Computed values

TlCuZrSe3 [Cmcm, orthorhombic] was studied in r2SCAN (remark: without LO-TO splitting), where its highest zone-center phonon frequency equals 226 cm-1. BaCaSn2Sb4 [P4/mcc] was studied in r2SCAN, where its density equals 5.90 g/cm³, its energy above competing phases equals 51 meV/atom, its cohesive energy equals 3.18 eV/atom and its states at Fermi level equals 0.15 per eV per atom. ScPt2Cd [I-4m2, tetragonal] was studied in PBEsol, where its calculated band gap equals 0.00 eV. Within r2SCAN, Hf2NiGe2PS [P4/nmm, tetragonal] is found to have a bulk modulus of 145 GPa. Within r²SCAN+U, CaGa2MoO6 [C2/c, monoclinic] is found to have a distance to the next valence band of its spin of 0.48 eV. silica (SiO2) [Pn-3m, cubic] was studied in r2SCAN, where its volume equals 9.0 Å³/atom. Measurements on SiO2 (P3121) find a volume of 12.62 Å³/atom (diffraction). Within HSE06, LiGaSe2 [I-42d] (on the lattice of LiAlSe2) is found to have a mean distance to the nearest neighbour of 2.442 Å and a mean distance from the Ga site to its 4 nearest neighbours of 2.411 Å. Within PBEsol, MnAsTe2 [P-3m1, trigonal] (3/3 SL) is found to have a net magnetic moment of 1.00 μB/atom.